Within HSE06+D3(BJ), N (nitrogen) (space group C2/c) (under 6 GPa) is found to have a calculated VBM–CBM gap of 8.61 eV. Experiment gives N2 (Pa-3) an optical gap of 8.5 eV (film, 6 K, VUV absorption).
InAlTe2 (space group C2/m) was studied in HSEsol, where its calculated VBM–CBM gap equals 0.00 eV.
Within rev-vdW-DF2, MgCdSeS (space group P1) is found to have a calculated VBM–CBM gap of 1.37 eV.
Zn4NiAu (space group P4/mmm) (in the unit cell of Pt4NiAu) was studied in LDA (VWN), where its calculated VBM–CBM gap equals 0.00 eV.
alpha-Bi4(P2Se6)3 was studied in HSE06 hybrid DFT, where its calculated VBM–CBM gap equals 1.94 eV.
BeCdO2 (space group I-42d) (at 12 GPa) was studied in GGA-PBEsol, where its calculated VBM–CBM gap equals 1.61 eV.
Within HSEsol, Y3Ru2Zn4 (space group C2/m) (biaxially strained by +3% in the (001) plane) is found to have a calculated VBM–CBM gap of 0.00 eV.
Within HSE06 hybrid DFT, pyrochlore Y2Pt2O7 is found to have a calculated VBM–CBM gap of 3.15 eV.